Task: estimate the a learned potential, harmonic, at constant volume, on a structure that the potential relaxed and DFT didn't result for PbGeS₃ [No. 9].
Answer: MLIP harmonic CV(298 K) 112.0 J/(mol K)

Task: estimate the DFT (PBE) result for antifluorite Li₂S [No. 225] (at 20 GPa).
Answer: softest optical mode frequency at q = 0 (negative if unstable) 504.2 1/cm, mean linear thermal expansivity at 300 K 6.967 ppm/K, mean Gruneisen parameter ⟨γ⟩ (300 K) 0.907, molar heat capacity at constant pressure and 300 K 53.94 J/(mol K) and entropy (298.15 K) 43.11 J/(mol K)
As measured, Li2S (cubic, Fm-3m) at ambient pressure has a standard entropy of 60.7 J/(mol K) (298 K).

Task: estimate the PBEsol, harmonic, at constant volume result for NaAgBi₂S₄ [No. 5].
Answer: vibrational heat capacity at 298 K from PBEsol harmonic phonon calculations 191.2 J/(mol K)

Task: estimate the PET-OMAD-S (machine-learned potential) result for Na₂HF [No. 123].
Answer: mean linear thermal expansivity at 300 K 34.15 ppm/K, mean Gruneisen parameter ⟨γ⟩ (300 K) 1.298, molar heat capacity at constant pressure and 300 K 81.44 J/(mol K) and entropy (298.15 K) 90.04 J/(mol K)

Q: What does r2SCAN, quasi-harmonic to first order, at constant pressure, with the electrons' part, if any give for NbNiB₂ [No. 62]?
A: The Cp(300 K) from r2SCAN is 74.4 J/(mol K).

Q: What does PBEsol, harmonic give for Ra₂PdZrO₆ [No. 225]?
A: The edge ratio ν_high/ν_low of the lowest-frequency vibrational band gap calculated with PBEsol (1 if no gap opens) is 1.09, the ZPE (PBEsol) is 55.0 meV per atom and the PBEsol vibrational entropy S_vib at 298 K is 235 J/(mol K).

Q: What does PET-OMat, harmonic, on a structure that the potential relaxed and DFT didn't give for GdScReH₆ [No. 216] (element: H)?
A: The upper-to-lower edge frequency ratio of the lowest phonon band gap (machine-learning potential, 1 if no gap) is 1.38, the zero-point energy from a machine-learned potential is 121.3 meV per atom, the MLIP vibrational entropy S_vib at 298 K is 164.7 J/(mol K), the MLIP-predicted mean hydrogen phonon frequency is 919 1/cm, the average spring constant of hydrogen atoms from a machine-learned force field (MLFF) is 67 N/m and the single-axis rms vibrational amplitude of hydrogen at 0 K with a machine learning interatomic potential is 0.1678 Å.

Q: What does r2SCAN+rVV10, harmonic, at constant volume give for Rb₄(N₃)₃I [No. 204]?
A: The CV(298 K) from r2SCAN harmonic phonons is 267 J/(mol K).

Task: estimate the r2SCAN, harmonic result for α-LiAlO₂ (element: Li).
Answer: r2SCAN ratio of the top to the bottom of the first phonon gap (1 if gapless) 1, ZPVE (r²SCAN) 85.3 meV per atom, r2SCAN phonon entropy Sph(298 K) 46.0 J/(mol K), Li phonon band center from r2SCAN 377 1/cm, mean force constant of Li (r2SCAN) 63 N/m and RMS displacement of Li along one axis at 0 K (r2SCAN) 0.0836 Å
Experiment gives LiAlO2 (phase not stated) a standard entropy of 53.3 J/(mol K) (298 K).

Q: What does PET-OMAD-S (machine-learned potential) give for rock-salt KBr [Fm-3m]?
A: The mean linear thermal expansivity at 300 K is 42.17 ppm/K, the mean Gruneisen parameter ⟨γ⟩ (300 K) is 1.627, the molar heat capacity at constant pressure and 300 K is 52.12 J/(mol K) and the entropy (298.15 K) is 97.70 J/(mol K).
Experimentally, KBr (Fm-3m) has a linear thermal expansion coefficient of 41 10⁻⁶/K (cubic, single crystal), a Grüneisen parameter of 1.47 (high-temperature harmonic limit, corrected to fixed volume, thermal expansion and bulk modulus), a heat capacity of 52.51 J/(mol K) (298 K) and a standard entropy of 95.9 J/(mol K) (cubic, 298 K).

Task: estimate the DFT (PBE) result for CsCl-type IrAl.
Answer: mean linear thermal expansivity at 300 K 8.430 ppm/K, mean Gruneisen parameter ⟨γ⟩ (300 K) 2.124, molar heat capacity at constant pressure and 300 K 46.00 J/(mol K) and entropy (298.15 K) 56.78 J/(mol K)

Q: What does PET-OMAD-S (machine-learned potential) give for Lu₃PbC [No. 221]?
A: The softest optical mode frequency at q = 0 (negative if unstable) is 84.90 1/cm, the mean linear thermal expansivity at 300 K is 9.176 ppm/K, the mean Gruneisen parameter ⟨γ⟩ (300 K) is 1.343, the molar heat capacity at constant pressure and 300 K is 116.35 J/(mol K) and the entropy (298.15 K) is 199.05 J/(mol K).

Task: estimate the PBEsol, quasi-harmonic to first order, at constant pressure, with the electrons' part, if any result for NaNi₂AlO₆ [No. 12].
Answer: isobaric heat capacity Cp at 300 K (PBEsol) 176 J/(mol K)

Task: estimate the a learned potential, harmonic, at constant volume, on a structure that the potential relaxed and DFT didn't result for KAg₂VO₄ [No. 121].
Answer: MLIP harmonic CV(298 K) 164.0 J/(mol K)

Task: estimate the a learned potential, harmonic, at constant volume, on a structure that the potential relaxed and DFT didn't result for Li₂WO₅H₂ [No. 1].
Answer: MLIP harmonic CV(298 K) 164 J/(mol K)

Task: estimate the DFT (PBEsol) result for Y₂AsP [No. 123].
Answer: mean linear thermal expansivity at 300 K 9.452 ppm/K, mean Gruneisen parameter ⟨γ⟩ (300 K) 1.457, molar heat capacity at constant pressure and 300 K 94.20 J/(mol K) and entropy (298.15 K) 122.08 J/(mol K)

Q: What does PBEsol, quasi-harmonic to first order, at constant pressure, with the electrons' part, if any give for LaRu₄Ir₄Ga₈ [No. 139]?
A: The isobaric heat capacity Cp at 300 K (PBEsol) is 416 J/(mol K).

Task: estimate the PBEsol, quasi-harmonic to first order, at constant pressure, with the electrons' part, if any result for Lu₂ZnZrO₆ [No. 36].
Answer: isobaric heat capacity Cp at 300 K (PBEsol) 201 J/(mol K)

Task: estimate the harmonic phonons (r2SCAN+U, with PBEsol+U's Born charges) result for LiCo2AlO4 [Pc].
Answer: average vibrational frequency from r2SCAN with a Hubbard U correction 396 1/cm, upper limit of the r²SCAN+U phonon spectrum 795 1/cm, zero-point vibrational energy (ZPVE) calculated with r2SCAN+U 73.7 meV per atom, r2SCAN+U harmonic constant-volume heat capacity at 298 K 144.8 J/(mol K), centroid of the Li partial vibrational DOS (r2SCAN+U) 427 1/cm and RMS displacement of Li along one axis at 298 K (r2SCAN+U) 0.102 Å

Q: What does PBEsol+DMFT at 600 K give for Co₂VO₆ [No. 136] (double counting: following, kelvin: 600)?
A: The percentage of magnetic-ion-derived states at the poorer edge of the DMFT gap Eg, reported as 0 if Eg is zero or set by a wide band is 0.0 % and the electronic heat capacity coefficient by DMFT is 24.3 mJ/(mol K²).

Q: What does r2SCAN, quasi-harmonic to first order, at constant pressure, with the electrons' part, if any give for rock-salt SrO [Fm-3m]?
A: The Cp(300 K) from r2SCAN is 45.6 J/(mol K).
Experiment gives it a heat capacity of 44.56 J/(mol K) (298 K).

Task: estimate the DFT (PBEsol) result for fcc Ir.
Answer: mean linear thermal expansivity at 300 K 6.065 ppm/K, mean Gruneisen parameter ⟨γ⟩ (300 K) 2.436, molar heat capacity at constant pressure and 300 K 24.87 J/(mol K) and entropy (298.15 K) 35.00 J/(mol K)
Experimentally, Ir (Fm-3m) has a linear thermal expansion coefficient of 6.5 10⁻⁶/K (fcc, 293 to 373 K), a Grüneisen parameter of 1.97, a heat capacity of 25.8 J/(mol K) (293 K, listed as c_v) and a standard entropy of 35.5 J/(mol K) (298.15 K, evaluated compilation).

Task: estimate the a learned potential, harmonic, on a structure that the potential relaxed and DFT didn't result for Li₂WO₄ [No. 14].
Answer: upper-to-lower edge frequency ratio of the lowest phonon band gap (machine-learning potential, 1 if no gap) 1.1, zero-point energy from a machine-learned potential 75.5 meV per atom and MLIP vibrational entropy S_vib at 298 K 119.7 J/(mol K)
In experiments on Li2WO4 (trigonal, R-3), the standard entropy is 113 J/(mol K).

Task: estimate the DFT (PBEsol) result for C [No. 227] (at 6 GPa).
Answer: mean linear thermal expansivity at 300 K 0.942 ppm/K, mean Gruneisen parameter ⟨γ⟩ (300 K) 0.725, molar heat capacity at constant pressure and 300 K 6.165 J/(mol K) and entropy (298.15 K) 2.343 J/(mol K)
As measured, C (diamond, Fd-3m) at ambient pressure has a linear thermal expansion coefficient of 1 10⁻⁶/K (below 500 C), a Grüneisen parameter of 1.1 (derived from expansion, compressibility and heat capacity), a heat capacity of 6.06 J/(mol K) (298 K) and a standard entropy of 2.38 J/(mol K) (298.15 K).

Task: estimate the PET-OMAD-S (machine-learned potential) result for YCu [No. 221].
Answer: mean linear thermal expansivity at 300 K 14.14 ppm/K, mean Gruneisen parameter ⟨γ⟩ (300 K) 1.526, molar heat capacity at constant pressure and 300 K 49.58 J/(mol K) and entropy (298.15 K) 85.10 J/(mol K)

Task: estimate the DFT (PBEsol) result for TiCu₂Ga [No. 225].
Answer: softest optical mode frequency at q = 0 (negative if unstable) 151.2 1/cm, mean linear thermal expansivity at 300 K 12.95 ppm/K, mean Gruneisen parameter ⟨γ⟩ (300 K) 1.954, molar heat capacity at constant pressure and 300 K 97.20 J/(mol K) and entropy (298.15 K) 134.92 J/(mol K)

Task: estimate the a learned potential, harmonic, at constant volume, on a structure that the potential relaxed and DFT didn't result for Ga₂SiO₅ [No. 2].
Answer: MLIP harmonic CV(298 K) 132.8 J/(mol K)

Q: What does PET-OMAD-S (machine-learned potential) give for Zr₂TaC₃ [No. 139]?
A: The softest optical mode frequency at q = 0 (negative if unstable) is 152.6 1/cm, the mean linear thermal expansivity at 300 K is 6.590 ppm/K, the mean Gruneisen parameter ⟨γ⟩ (300 K) is 1.813, the molar heat capacity at constant pressure and 300 K is 112.44 J/(mol K) and the entropy (298.15 K) is 110.34 J/(mol K).

Q: What does PET-OMAD-S (machine-learned potential) give for rock-salt YS [No. 225]?
A: The mean linear thermal expansivity at 300 K is 11.73 ppm/K, the mean Gruneisen parameter ⟨γ⟩ (300 K) is 1.819, the molar heat capacity at constant pressure and 300 K is 46.44 J/(mol K) and the entropy (298.15 K) is 58.68 J/(mol K).

Task: estimate the PET-OMAD-S (machine-learned potential) result for ScInN2 [I-42d].
Answer: softest optical mode frequency at q = 0 (negative if unstable) 128.9 1/cm, mean linear thermal expansivity at 300 K 3.215 ppm/K, mean Gruneisen parameter ⟨γ⟩ (300 K) 0.608, molar heat capacity at constant pressure and 300 K 77.12 J/(mol K) and entropy (298.15 K) 81.60 J/(mol K)

Task: estimate the PET-OMAD-S (machine-learned potential) result for B3 ZnO.
Answer: mean linear thermal expansivity at 300 K 3.527 ppm/K, mean Gruneisen parameter ⟨γ⟩ (300 K) 0.533, molar heat capacity at constant pressure and 300 K 40.44 J/(mol K) and entropy (298.15 K) 45.62 J/(mol K)
In experiments on ZnO (P63mc), the Grüneisen parameter is 0.81. In experiments on ZnO (zincite, P63mc), the linear thermal expansion coefficient is 4 10⁻⁶/K, the heat capacity is 40.25 J/(mol K) (298 K) and the standard entropy is 43.64 J/(mol K) (298 K).

Task: estimate the PBEsol, harmonic result for CoSnF₆ [No. 148].
Answer: maximum phonon frequency (PBEsol) 593 1/cm, PBEsol minimum phonon frequency ω_min (negative if imaginary, otherwise set to 0) 0 1/cm, PBEsol frequency of the lowest zone-center optical mode (imaginary given as negative) 111 1/cm and vibrational heat capacity at 298 K from PBEsol harmonic phonon calculations 169.6 J/(mol K)